Computed values

When CrMn2O6 (space group P-31m) is calculated with r²SCAN+U, the ΔE_hull is 63 meV atom⁻¹, the DOS(E_F) is 0.25 per eV per atom, the unenhanced Sommerfeld coefficient γ is 5.31 mJ/(mol K²) and the ρ is 5.15 g/cc.
We ran r²SCAN on VZrP (space group P4/nmm) and found that its ΔE_hull is 12 meV atom⁻¹, its cohesive energy is 5.79 eV per atom, its DOS(E_F) is 0.60 per eV per atom, its unenhanced Sommerfeld coefficient γ is 4.23 mJ/(mol K²) and its ρ is 6.24 g/cc.
When Sc4P3S (space group Cmmm) is calculated with r²SCAN, the ΔE_hull is 2 meV atom⁻¹, the cohesive energy is 5.51 eV per atom, the DOS(E_F) is 0.22 per eV per atom, the unenhanced Sommerfeld coefficient γ is 4.16 mJ/(mol K²) and the ρ is 3.42 g/cc.
We ran r²SCAN on trinickel phosphide (Ni3P) (space group Cmcm) and found that its heat capacity at 50 K and constant volume is 14.8 J/(mol K), its heat capacity at 100 K and constant volume is 46.0 J/(mol K), its heat capacity at 200 K and constant volume is 77.6 J/(mol K), its heat capacity at 298 K and constant volume is 88.4 J/(mol K), its heat capacity at 600 K and constant volume is 96.8 J/(mol K) and its heat capacity at 1000 K and constant volume is 98.8 J/(mol K). Experiment gives Ni3P (I-4) a heat capacity of 87.79 J/(mol K) (298 K).
We ran r²SCAN on AlPt6V (space group P4/mmm) and found that its ΔE_hull is 0.0 meV atom⁻¹, its cohesive energy is 5.93 eV per atom, its DOS(E_F) is 0.61 per eV per atom, its unenhanced Sommerfeld coefficient γ is 11.52 mJ/(mol K²), its ρ is 17.58 g/cc and its formation energy with SOC is -0.620 eV per atom.
When CoFeSc4 (space group P4/mmm) is calculated with r²SCAN, the ΔE_hull is 45 meV atom⁻¹, the cohesive energy is 4.35 eV per atom, the DOS(E_F) is 0.67 per eV per atom, the unenhanced Sommerfeld coefficient γ is 9.48 mJ/(mol K²) and the ρ is 4.20 g/cc.
When skutterudite Ir2Sn3Se3 is calculated with r²SCAN, the S_vib at 50 K is 28.0 J/(mol K), the S_vib at 100 K is 94.4 J/(mol K), the S_vib at 200 K is 204.8 J/(mol K), the S_vib at 298 K is 278.4 J/(mol K), the S_vib at 600 K is 413.6 J/(mol K) and the S_vib at 1000 K is 515.2 J/(mol K).
When Eu3Ag2In9 (space group Immm) is calculated with r²SCAN, the ΔE_hull is 0.0 meV atom⁻¹, the cohesive energy is 2.87 eV per atom, the DOS(E_F) is 0.29 per eV per atom, the unenhanced Sommerfeld coefficient γ is 9.7 mJ/(mol K²) and the ρ is 7.93 g/cc.
We ran r²SCAN on Sc10Ge6C (space group P-31m) and found that its ΔE_hull is 0.0 meV atom⁻¹, its cohesive energy is 5.13 eV per atom, its DOS(E_F) is 0.52 per eV per atom, its unenhanced Sommerfeld coefficient γ is 20.9 mJ/(mol K²) and its ρ is 4.60 g/cc.
When C15 Cr2Zr (space group Fd-3m) is calculated with PBEsol, the wavenumber of the lowest-lying optical phonon at the Brillouin zone centre (negative if imaginary) is 188.5 cm^-1, the directionally averaged linear coefficient of thermal expansion (CTE) at 300 K is 6.149 ppm/°C, the overall Grueneisen parameter (T = 300 K) is 1.347, the isobaric heat capacity at 300 K is 70.62 J/(mol K) and the absolute entropy at 298.15 K is 82.77 J/(mol K). As measured, it has a linear thermal expansion coefficient of 10.3 10⁻⁶/K (298 to 1073 K, high-temperature X-ray diffraction). As measured, Zr0.3333Cr0.6667 (alloy, P63/mmc) has a standard entropy of 28.46 J/(mol K) (298 K, relaxation calorimetry from 1.8 K).
When CoNdGe3 (space group I4mm) is calculated with r²SCAN, the ΔE_hull is 0.0 meV atom⁻¹, the DOS(E_F) is 0.33 per eV per atom, the unenhanced Sommerfeld coefficient γ is 3.95 mJ/(mol K²) and the ρ is 7.72 g/cc.
When Pt-doped Au4Al (Pt on 3/16 Au sites) is calculated with r²SCAN (remark: it fails the test of stability), the ΔV/V on formation from the elements is -1.75 %, the formation energy relative to the pure elements is -0.322 eV/atom and the energy relative to competing phases is 0.063 eV/atom.
When ZnMg2O3 (space group Cc) is calculated with r²SCAN, the S_vib at 50 K is 4.8 J/(mol K), the S_vib at 100 K is 21.0 J/(mol K), the S_vib at 200 K is 62.4 J/(mol K), the S_vib at 298 K is 102.0 J/(mol K), the S_vib at 600 K is 190.8 J/(mol K) and the S_vib at 1000 K is 263.4 J/(mol K).
When Co4MnTa (space group F-43m) is calculated with r²SCAN, the ΔE_hull is 36 meV atom⁻¹, the cohesive energy is 5.17 eV per atom, the DOS(E_F) is 0.85 per eV per atom, the unenhanced Sommerfeld coefficient γ is 12.00 mJ/(mol K²), the ρ is 10.62 g/cc and the formation energy with SOC is -0.156 eV per atom.
When ordered Ta1.5Nb0.5Fe (space group P4/mmm) is calculated with r²SCAN, the ΔE_hull is 72 meV atom⁻¹, the cohesive energy is 6.60 eV per atom, the DOS(E_F) is 0.69 per eV per atom, the unenhanced Sommerfeld coefficient γ is 4.86 mJ/(mol K²), the ρ is 13.18 g/cc and the formation energy with SOC is -0.003 eV per atom.
When khatyrkite (CuAl2) is calculated with PET-OMAD-S (machine-learned potential), the absolute entropy at 298.15 K is 87.72 J/(mol K).
We ran r²SCAN on MgCuO2 (space group I41/amd) and found that its S_vib at 50 K is 2.8 J/(mol K), its S_vib at 100 K is 14.4 J/(mol K), its S_vib at 200 K is 45.6 J/(mol K), its S_vib at 298 K is 74.0 J/(mol K), its S_vib at 600 K is 134.8 J/(mol K) and its S_vib at 1000 K is 184.0 J/(mol K).
We ran r²SCAN, harmonic on NiLa2P (space group Cmcm) and found that its upper-to-lower edge frequency ratio of the lowest phonon band gap (r2SCAN, 1 if no gap) is 1.13, its zero-point energy (ZPE) calculated with r2SCAN is 24.9 meV atom⁻¹ and its r2SCAN vibrational entropy at 298 K is 160.8 J/(mol K).
When Bi5Sr8Sb (space group I-4) is calculated with r²SCAN+rVV10, the ΔE_hull is 23 meV atom⁻¹, the cohesive energy is 3.34 eV per atom, the DOS(E_F) is 0.79 per eV per atom, the unenhanced Sommerfeld coefficient γ is 26.2 mJ/(mol K²), the ρ is 6.06 g/cc and the formation energy with SOC is -1.136 eV per atom.
When ZnPt6La2B (space group R-3m) is calculated with r²SCAN, the ΔE_hull is 14 meV atom⁻¹, the cohesive energy is 5.92 eV per atom, the DOS(E_F) is 0.28 per eV per atom, the unenhanced Sommerfeld coefficient γ is 6.6 mJ/(mol K²), the ρ is 13.74 g/cc and the formation energy with SOC is -0.925 eV per atom.
We ran r²SCAN+U on K2NiRh3F12 (space group R-3m) and found that its ΔE_hull is 60 meV atom⁻¹, its DOS(E_F) is 0.25 per eV per atom, its unenhanced Sommerfeld coefficient γ is 10.8 mJ/(mol K²) and its ρ is 3.96 g/cc.
When BiAlSr (space group Pnma) is calculated with r²SCAN+rVV10, the ΔE_hull is 111 meV atom⁻¹, the cohesive energy is 3.34 eV per atom, the DOS(E_F) is 0.16 per eV per atom, the unenhanced Sommerfeld coefficient γ is 1.14 mJ/(mol K²), the ρ is 5.64 g/cc and the formation energy with SOC is -0.581 eV per atom.
We ran r²SCAN on AlRu2Ge (space group Pmma) and found that its ΔE_hull is 6 meV atom⁻¹, its cohesive energy is 5.53 eV per atom, its DOS(E_F) is 0.49 per eV per atom, its unenhanced Sommerfeld coefficient γ is 4.64 mJ/(mol K²) and its ρ is 9.37 g/cc.
When CuBaSb (space group P63/mmc) is calculated with r²SCAN, harmonic, at constant volume, the lattice specific heat at 298 K in the harmonic approximation (r2SCAN) is 73.2 J/(mol K).
When Sn2Ir2Mg (space group P-3m1) is calculated with r²SCAN, the ΔE_hull is 24 meV atom⁻¹, the cohesive energy is 4.84 eV per atom, the DOS(E_F) is 0.37 per eV per atom, the unenhanced Sommerfeld coefficient γ is 4.35 mJ/(mol K²), the ρ is 11.42 g/cc and the formation energy with SOC is -0.320 eV per atom.
We ran r²SCAN on Ni5Ga3 (space group Pbam) and found that its ΔE_hull is 0.0 meV atom⁻¹, its cohesive energy is 4.33 eV per atom, its DOS(E_F) is 0.53 per eV per atom, its unenhanced Sommerfeld coefficient γ is 10.00 mJ/(mol K²) and its ρ is 9.08 g/cc.
We ran PBEsol+DMFT on InNi2AuSb (space group P3m1) and found that its Sommerfeld parameter γ is 5.740 mJ/(mol K²).
When Y3Ru2Rh (space group Cmmm) is calculated with r²SCAN, the ΔE_hull is 13 meV atom⁻¹, the cohesive energy is 5.57 eV per atom, the DOS(E_F) is 0.53 per eV per atom, the unenhanced Sommerfeld coefficient γ is 7.44 mJ/(mol K²) and the ρ is 8.07 g/cc.
When In2Se3 (space group Cc) is calculated with r²SCAN+rVV10, the heat capacity at 50 K and constant volume is 53.5 J/(mol K), the heat capacity at 100 K and constant volume is 90.0 J/(mol K), the heat capacity at 200 K and constant volume is 113.5 J/(mol K), the heat capacity at 298 K and constant volume is 119.5 J/(mol K), the heat capacity at 600 K and constant volume is 123.5 J/(mol K) and the heat capacity at 1000 K and constant volume is 124.0 J/(mol K). Experimentally, In2Se3 (phase not stated) has a heat capacity of 126 J/(mol K).
When VZr4B3N2 (space group R-3m) is calculated with PBEsol+DMFT, the Sommerfeld parameter γ is 5.98 mJ/(mol K²).
When T′-lanthanum copper oxide (La2CuO4) (+1.8% [001]/[110] shear strain) is calculated with PBEsol+DMFT, the Sommerfeld parameter γ is 2.702 mJ/(mol K²).
We ran PBEsol+DMFT on CuNiCoTi(110) (space group P4mm) (thickness t = 6.3 Å) and found that its Sommerfeld parameter γ is 20.768 mJ/(mol K²).